Calculated properties

rock salt zinc(II) oxide by r²SCAN -> dω_max/dP 5.2 cm-1/GPa, Grüneisen constant of the highest-frequency vibration 4.16, lowest Grüneisen parameter among modes from 50 cm-1 upward 4.16, volumetric elastic modulus 193 GPa; vs lab value: bulk modulus 191 GPa (powder, 300 K, X-ray P-V-T Birch-Murnaghan fit)
ScP5 [P21/m] by r²SCAN -> maximum phonon wavenumber 511 cm-1, mean phonon frequency 287 cm-1, first-moment Debye temperature 550 K, widest phononic band gap 80 cm-1, E$_{ZPE}$ 53.3 meV per atom, mass-specific isochoric heat capacity at 298 K 0.627 J g⁻¹ K⁻¹
Mg$_3$PN [Pm$\bar{3}$m, no. 221] by HSE06 -> calculated bandgap energy 2.5 eV
Li3TaSe2Te2 [Cmm2] by DD-r²SCANH -> calculated smallest direct gap 4.113 eV
ZrAs$_2$ (zirconium diarsenide) [Pnma, no. 62] by r²SCAN+SOC (remark: The undoped crystal's own electrons and holes change the coefficient by 10 μV/K or more up to 10²⁰ per cm³ at 300 K, up to 10²¹ at 600 K and up to 10²¹ at 900 K, and the second set's often at heavier doping and lower temperature too. Those values, of which some even have their sign reversed, hang on the overlap, and on giving electrons and holes the same relaxation time. r2SCAN can close a real gap. HSE06 gives these bands no gap) -> intrinsic Seebeck coefficient at 300 K with DOS scattering 6 μV K⁻¹, intrinsic Seebeck coefficient at 600 K with DOS scattering 12 μV K⁻¹, intrinsic Seebeck coefficient at 900 K with DOS scattering 17 μV K⁻¹
weberite-type La3TaO7 [Cmcm] by r²SCAN -> energy above the convex hull 0.0 meV per atom, E$_{coh}$ 7.25 eV atom⁻¹, ρ 7.14 g cm⁻³, formation energy E$_f$ calculated with spin–orbit coupling (SOC) -3.646 eV atom⁻¹
TiSb$_2$ (titanium diantimonide) [I4/mcm, no. 140] by r²SCAN -> u$_{rms}$ of Ti along c at 298 K 0.074 Å, square root of the mean-square displacement (MSD) of Ti along an axis normal to c at 298 K 0.067 Å, u$_{rms}$ of Sb along c at 298 K 0.094 Å, square root of the mean-square displacement (MSD) of Sb along an axis normal to c at 298 K 0.071 Å
RuB (ruthenium monoboride) [P6$_3$/mmc, no. 194] by r²SCAN -> Ru 4d orbital occupancy per atom 7.1, occupied Ru 4d band centre relative to E$_F$ -3.65 eV, B 2p orbital occupancy per atom 2.2, occupied B 2p band centre relative to E$_F$ -4.40 eV
YRu$_2$ [P6$_3$/mmc, no. 194], neutral ruthenium vacancy (VRu), site 6h at 0.83 0.66 0.25, Ru-rich by r²SCAN -> E$_f$ (unrelaxed) 2.02 eV
TlUO$_3$ [Pm$\bar{3}$m, no. 221] by HSE06 -> calculated bandgap energy 3.6 eV
Nb$_2$Fe$_3$Al [P6$_3$/mmc, no. 194] by r²SCAN -> V$_{zz}$(Al) -1.46 ×10²¹ V/m², EFG asymmetry parameter η at the Al site 0.00, magnitude of the Al quadrupole coupling constant 5.17 MHz, highest-frequency Al NQR line 1.55 MHz
Ti$_4$BTe$_2$ [I4/m, no. 87] by r²SCAN -> N(E$_F$) 0.31 per eV per atom
CoPt3 [P4/nmm] by PBEsol -> aggregate shear-wave velocity V$_S$ 2.065 km s⁻¹, Debye temperature Θ$_D$ from the average sound velocity 287.4 K
La$_4$SiO$_8$ [Pnma, no. 62], interstitial silicon ($\mathrm{Si_{i}}$) by r²SCAN with HSE06 band edges (remark: further charges may be stable) -> (2+/4+) defect level above the top of the valence band 3.18 eV, (2+/4+) defect level below the bottom of the conduction band 2.52 eV
ZnGa2SeSTe2 [P1] by PBEsol -> volume 26 Å^3/atom
Ca$_5$Cd [C2/m, no. 12] by r²SCAN -> B$_0$ 16 GPa
Al2SiO5 [Pnnm], at 300 K by r²SCAN -> 3rd-order/2nd-order force ratio in percent for thermal displacements with classical statistics 12, percent of heat-carrying phonon scattering due to four-phonon processes 7, coherence contribution to lattice thermal conductivity in percent 7
NaLiHgTe2 [I-4m2] by PBEsol (remark: doubtful: the gap is so narrow that the bands may be inverted) -> average electron effective mass 0.05 m₀
scheelite-type calcium molybdenum oxide [I4$_1$/a, no. 88], +3% uniaxial strain along [110] by PBEsol -> volume 13 Å^3/atom; vs lab value: unstrained CaMoO4 (I41/a): volume 12.99 Å³/atom (298 K, diffraction)
Hf$_3$Rh$_4$Ge$_2$Si$_2$ [Immm, no. 71] by r²SCAN -> G-modulus 92.1 GPa, modulus of elasticity 239 GPa, Poisson's ratio 0.30, ρ 11 g cm⁻³, bulk modulus 197 GPa, A^U 0.19
NdRuSi$_3$ [I4mm, no. 107] by r²SCAN -> net magnetization 0.6 μ_B/atom
monoclinic hafnium dioxide [P2$_1$/c, no. 14], hydrogen–barium complex ($\mathrm{H_{i}}$–$\mathrm{Ba_{Hf}}$) by HSE06 (remark: the host may rearrange around Ba_Hf–H_i(+1)) -> metastable (0/1+) defect level above the top of the valence band 1.46 eV, metastable (0/1+) defect level below the bottom of the conduction band 4.23 eV
Nb$_5$Ga$_3$ [I4/mcm, no. 140], (211)-oriented surface by PBEsol -> E$_{surf}$ 2.5 J m-2
Cd$_2$GeSiAs$_4$ [I$\bar{4}$, no. 82], (001)-oriented surface, terminated by a half-occupied layer of CdGe over 2 As, from the bulk band edges by r²SCAN+rVV10 -> surface ionization energy 4.9 eV